DFT results

According to DFT (r2SCAN), tetragonal Au3CuY2 (space group P4mm, tetragonal) has an enthalpy of formation of -0.73 eV atom⁻¹.

According to DFT (r2SCAN), monoclinic NbCoTlS3 (space group P2_1/m, monoclinic) has an EFG tensor eigenvalue V_zz for Nb of -5.73 ×10²¹ V/m², a quadrupole asymmetry parameter for niobium of 0.39, a Nb quadrupolar coupling magnitude of 44.3 MHz and a highest zero-field quadrupole resonance frequency of the Nb nuclei of 7.30 MHz.

At the r²SCAN+U level, orthorhombic V3ZnO7 (space group Pnma, orthorhombic) shows an effective mass of electrons of 5.40 m_0.

At the DFT (r2SCAN) level, orthorhombic TaK3O4 (space group Fmm2, orthorhombic) shows a mean Bader basin volume V_Bader of K of 20.2 Å3, a mean Bader basin volume V_Bader of Ta of 11.9 Å3 and a mean Bader basin volume V_Bader of O of 19.2 Å3.

According to r²SCAN+rVV10 shifted to the HSE06 gap, tetragonal SnHgRb2Te4 (space group I-42m, tetragonal) has a theoretical absorption threshold measured from the band-gap energy of 0.54 eV, a direct-transition absorption onset at α = 10 × 10⁴ cm⁻¹ of 2.12 eV, an optical absorption coefficient for vertical transitions at a wavelength of 589 nm of 9.6 per μm and an ideal solar cell efficiency for a 0.5 μm thick absorber with direct absorption only of 18.6 %.

According to DFT (r2SCAN), RhPb2 deposited on zinc oxide (0001) has an areal energy density of the interface of 1.01 J/m^2.

At the DFT (LDA) level, rhombohedral GaAgSe2 (space group R-3m, rhombohedral) (lattice parameters set to AgInSe2 values) shows a frequency of the lowest Γ-point optical mode (negative values denote imaginary frequencies) of 18.25 1/cm.

At the DFT (r2SCAN) level, monoclinic CsKH6TeO10S (space group P2_1/c, monoclinic) shows an energy above the convex hull of 0.0 meV per atom, an atomisation energy per atom of 3.86 eV atom⁻¹, a ρ of 3.28 g/cm³ and a ΔH_f (incl. SOC) of -1.394 eV atom⁻¹.

At the r²SCAN+U level, Na2SrMnV2O8 (space group P21/c) shows a C44 of 32.8 GPa, a C55 of 38.6 GPa, a C66 of 36.0 GPa, a C15 of 2.1 GPa, a C25 of 1.8 GPa and a C35 of 4.6 GPa.

At the DFT (PBEsol) level, La on the Y site (LaY) (site 3 of 3) in monoclinic ScY5N6 (space group C2/m, monoclinic) (substitution level 1/15) shows a substitution energy of 1.57 eV.

At the r²SCAN+rVV10 level, a 2D sheet of monoclinic CoC4N2H8O4 (space group C2/m, monoclinic) (2 monolayers) shows a surface EA of 3.53 eV.

According to HSE06 + SOC, electrons as charge carriers in rhombohedral SnSb2Te4 (space group R-3m, rhombohedral) has a Seebeck coefficient (1e+18 cm⁻³ doping, 300 K) of -229 μV/K, a Seebeck coefficient (1e+19 cm⁻³ doping, 300 K) of -120 μV/K and a Seebeck coefficient (1e+20 cm⁻³ doping, 300 K) of -47 μV/K.

In the lab, unstrained C (P63/mmc) shows a volume of 8.82 Å³/atom (diffraction). According to GFN1-xTB (tight binding), graphite (C) (space group P6_3/mmc, hexagonal) (-1% uniaxial strain parallel to [1-100]) has a V/N of 8.5 Å³ per atom.

At the r²SCAN+rVV10 shifted to the HSE06 gap level, rhombohedral HgSrI2 (space group R-3m, rhombohedral) shows a direct-transition absorption onset at α = 1 × 10⁴ cm⁻¹ of 4.05 eV, a theoretical absorption threshold measured from the band-gap energy of 0.15 eV, a direct-transition absorption onset at α = 10 × 10⁴ cm⁻¹ of 4.54 eV, an optical absorption coefficient for vertical transitions at a wavelength of 589 nm of 0.00 per μm and an ideal solar cell efficiency for a 0.5 μm thick absorber with direct absorption only of 0.0 %.

At the G0W0 with spin-orbit coupling level, MgSc2HfTe6 (space group Fdd2) shows a theoretical band-gap energy of 0.78 eV.

According to DFT (r2SCAN), monoclinic LuKP2O7 (space group P2_1/c, monoclinic) has an effective mass of electrons of 0.54 m_0.

At the DFT (PBEsol) level, SnGe4 (space group R3m) (-1.6% uniaxial strain along [0001]) shows a frequency of the lowest Γ-point optical mode (negative values denote imaginary frequencies) of 35.12 1/cm.

At the DFT (r2SCAN) level, tetragonal K2SeS4 (space group P4_12_12, tetragonal) shows an enthalpy of formation of -0.69 eV atom⁻¹.

According to DFT (r2SCAN), hexagonal InRuLa3 (space group P6_3/mmc, hexagonal) has a net magnetic moment μ of 0.00 μ_B/atom.

According to r²SCAN+rVV10, triclinic C6H8Ag2N4O6S (space group P-1, triclinic) has an energy above the convex hull of 294 meV per atom, an atomisation energy per atom of 4.49 eV atom⁻¹ and a ρ of 2.89 g/cm³.

At the MACE-MPA-0+D3(BJ) (machine-learned potential) level, monoclinic NbTaBa2O7 (space group Cm, monoclinic) shows an enthalpy of formation of -3.03 eV atom⁻¹.

According to MACE-MPA-0 (machine-learned potential), monoclinic Y6C2PS3 (space group C2/m, monoclinic) has a bulk modulus B_0 of 94 GPa.

According to hybrid DFT (HSE06), the (100) surface of PbTi3O7 (space group P21/m) (ending in half a plane of Pb over O, from the bulk band edges) has a surface EA of 2.68 eV.

At the HSE03 level, L12 TiAl3 (space group Pm-3m) (+0.5% biaxial strain in the (001) plane) shows a frequency of the lowest Γ-point optical mode (negative values denote imaginary frequencies) of 261.4 1/cm.